Simulation summary

At the r2SCAN meta-GGA level, CaP3O9 (No. 20) shows a Js of 0.067 T. According to r2SCAN meta-GGA, FrMn5Se8 (No. 12) has a Js of 0.71 T and a spin polarisation at the Fermi level of 100 %. At the r2SCAN meta-GGA level, full-Heusler Co2FeSn shows a Js of 1.32 T and a spin polarisation at the Fermi level of 100 %. Experimentally, Co2FeSn (Fm-3m) has a saturation moment per atom of 1.295 μB (film, 5 K, magnetometry). At the r2SCAN+U+rVV10 level, TlCaTiBr6 (No. 15) shows a Js of 0.039 T. According to r2SCAN meta-GGA, Li7Yb2CuN4 (No. 44) has a Js of 0.013 T and a spin polarisation at the Fermi level of -76 %. According to r2SCAN meta-GGA, NpCoGe (P-1) has a Js of 0.54 T and a spin polarisation at the Fermi level of 28 %. At the r2SCAN+rVV10 level, TlCuRuCl6 (P21) shows a Js of 0.11 T. At the r2SCAN meta-GGA level, L12 TaCo3 (No. 221) shows a Js of 0.45 T and a spin polarisation at the Fermi level of -92 %. At the r2SCAN meta-GGA level, Sr10Si6F (No. 121) shows a Js of 0.017 T and a spin polarisation at the Fermi level of -44 %. At the r2SCAN meta-GGA level, KNaAgF6 (No. 5) shows a Js of 0.075 T. According to r2SCAN meta-GGA, Ni4Rh2Zn (C2/m) has a Js of 0.61 T and a spin polarisation at the Fermi level of -60 %. According to r2SCAN meta-GGA, Sc4GaSbO (No. 63) has a Js of 0.12 T and a spin polarisation at the Fermi level of 12 %. According to r2SCAN meta-GGA, Na2MgRhO4 (P2/m) has a Js of 0.14 T and a spin polarisation at the Fermi level of -100 %. According to r2SCAN+rVV10, CsKPuCl6 (No. 163) has a Js of 0.14 T. According to r2SCAN+rVV10, C5H9N2O8Yb (No. 20) has a Js of 0.047 T. At the r2SCAN meta-GGA level, RbPtNp2S4 (No. 63) shows a Js of 0.42 T and a spin polarisation at the Fermi level of 54 %.